According to r²SCAN, L12 ScIn₃ has an elastic stiffness constant C11 of 99.5 GPa, an elastic stiffness constant C12 of 47.3 GPa and an elastic stiffness constant C44 of 20.6 GPa. According to PBEsol+DMFT, Ta3Ru2In3 (space group P-62m) has a maximum dynamically screened moment of a d shell in the paramagnetic state of 0.000 Bohr magnetons, a largest instantaneous d-shell magnetic moment of 1.498 Bohr magnetons and a quasiparticle mass enhancement of 1.044. At the r²SCAN level, Ta3W2 (space group I4/mmm) shows a calculated E_g (with SOC) of 0.00 eV. According to r²SCAN, K₂TlPBr₆ (space group R3̄, #148) has a mass density of 3.631 g/cm³, a mean distance to the closest neighbouring atom of 2.800 Å, a length of lattice vector a of 7.638 Å, a c-axis lattice parameter of 21.53 Å and a K-site bond length averaged over the 6 nearest neighbours of 3.365 Å. According to r²SCAN+rVV10, C₁₃H₁₉NO₂ (space group Cc, #9) has a nearest-neighbour H–O distance of 1.00 Å, a nearest-neighbour C–H distance of 1.08 Å, a nearest-neighbour C–O distance of 1.35 Å, a NN C–C separation of 1.39 Å and a nearest-neighbour C–N distance of 1.47 Å. According to r²SCAN, Pb2MgO5 (space group Cmcm) has an electron DOS mass of 0.22 m_e, a hole density-of-states effective mass of 3.23 m_e, a minimum energy separation to the next conduction band for states near the CBM of 1.84 eV, a lightest principal electron mass of 0.20 m_e, a largest principal value of the conduction-band effective mass tensor of 0.24 m_e and an energy of the lowest opposite-spin conduction state above the conduction band minimum of 0.00 eV. At the AM05 level, CaMgPb₂P₄ (space group Aem2, #39) (remark: doubtful: it includes the strain energy of another functional's geometry) shows a formation energy from the elements of -0.09 eV atom⁻¹. At the r²SCAN with HSE06 band edges level, N on O's site in MgZn7O8 (space group Cm) (site 2a at 0.28 0 0.67) shows a 0–0 transition energy for hole capture starting from charge state -1 of 1.71 eV, a Franck–Condon relaxation energy on hole trapping by the -1 charge state of 0.45 eV, a mean phonon energy ħω for hole capture at q = -1 of 45 meV, a HR factor S, lower limit (h⁺ capture, charge state -1) of 10.1, a classical NMP hole-capture barrier (initial charge state -1) of 0.88 eV and an emission peak energy for radiative hole capture in charge state -1 of 1.26 eV. According to PBEsol, MgVO3 (space group Cmcm) (-3% biaxial strain in the (010) plane) has an atomic volume of 13.4 Å3/atom. Experiment gives unstrained MgVO3 (Cmmm) a volume of 13.88 Å³/atom (diffraction). At the r²SCAN level, SrHgO₂ (space group R3̄m, #166) (remark: without LO-TO splitting) shows a highest-frequency Γ mode without LO–TO splitting of 656 cm⁻¹. At the r²SCAN level, NbSb₃(PO₄)₆ (space group R3, #146) (remark: signs depend on the cell's orientation) shows a r11 (ionic) of -1.00 pm/V, a r41 (ionic) of 0.83 pm/V, a r51 (ionic) of -0.45 pm/V, a r33 (ionic) of -0.13 pm/V, a r13 (ionic) of 0.56 pm/V and a r22 (ionic) of 0.44 pm/V. At the r²SCAN level, MgBeSe₂ (space group Cm, #8) (remark: signs depend on the cell's orientation) shows a piezoelectric strain constant d11 of 1.9 pC/N, a piezoelectric strain constant d12 of 0.5 pC/N, a piezoelectric strain constant d13 of -1.8 pC/N, a piezoelectric strain constant d15 of 0.1 pC/N, a piezoelectric strain constant d24 of -5.1 pC/N and a piezoelectric strain constant d26 of 2.6 pC/N. According to r²SCAN, Ba3In2Al3 (space group P63/mmc) has an ε″ (interband, 3 eV) of 14 and an ε″ (interband, 5 eV) of 4.2. At the r²SCAN+rVV10 level, C14H16N2O (space group P-1) shows an energy above hull (E_hull) of 152 meV atom⁻¹, a cohesive energy of 4.89 eV atom⁻¹ and a mass density of 1.34 g/cm³. At the r²SCAN+rVV10 and r²SCAN level, Sc2TeS2 (space group Immm) shows a Frohlich constant for electrons of 0.949, a polaron binding energy for electrons of 38 meV, an e⁻ polaron eff. mass of 0.77 m_e, a hole polaron coupling constant (Froehlich alpha) of 0.681, a binding energy of the hole polaron of 27 meV and an effective mass of the hole polaron of 0.34 m_e. At the r²SCAN level, Na2MnGaS4 (space group I-4) shows an average electron effective mass of 19.00 m_e.